DFT results

crystal, symmetry, system, method, result, measured
Ca2LaRh, Pnma, -, r2SCAN, interband ε2 (3 eV) 8.2; interband ε2 (5 eV) 4.6, -
LaAu, Pnma, -, r2SCAN, formation energy -0.90 eV/atom, -
copper vanadium oxide (Cu₂V₂O₇), P-1, -, r2SCAN, largest spin moment within a sphere 0.66 μB, "Cu2V2O7 (Fdd2): ordered moment 0.84 μB (for Cu, 5 K, neutron powder diffraction)"
Sr₂Cs₃I₂Cl₅, I4/mmm, -, r²SCAN+rVV10, hole mass (in the ab plane) 2.3 m_e, -
Ag-Al-Sn compound Ag₁₄AlSn, Amm2, -, r2SCAN, volume 17.6 Å³/atom, -
Na₃CaB₂O₆, P-3m1, -, r2SCAN, Curie temperature 50 K; mean field temperature 169 K; Curie Weiss temperature 169 K, -
SnGe₃Te₄, Pmmm, -, r²SCAN+rVV10, elastic constant (C11) 105 GPa; elastic constant (C12) -4.2 GPa; elastic constant (C13) 51.8 GPa; elastic constant (C22) 159 GPa; elastic constant (C23) -1.1 GPa; elastic constant (C33) 106 GPa, -
C₄H₁₀Cl₂N₂NiO₂, P2₁/c, -, r²SCAN+rVV10, nearest neighbours (H–O) 0.98 Å; nearest neighbours (H–C) 1.09 Å; nearest neighbours (N–C) 1.15 Å; nearest neighbours (N–Ni) 2.03 Å; nearest neighbours (H–Cl) 2.14 Å, -
barium magnesium gallium silicide (Ba₂Mg₄GaSi₃), P-4m2, -, r2SCAN, resistivity times mean free path along worst axis 116 ×10⁻¹⁶ Ω m², -
gallium chromium sulfide (Ga₂CrS₄), P-1, -, HSE06, calculated least direct gap 0.90 eV, -
K6Si2OS6, P21/c, "(11-1) surface, ending in half a plane of K over K, half a plane of K and S, from the bulk band edges", HSE06, surface ionization energy 4.26 eV, -
Cs2LiPO4, Cmc21, at 300 K, r2SCAN, median free path (heat carriers) 16 nm; median speed (heat carriers) 1.9 km/s; median lifetime (heat carriers) 7.9 ps, -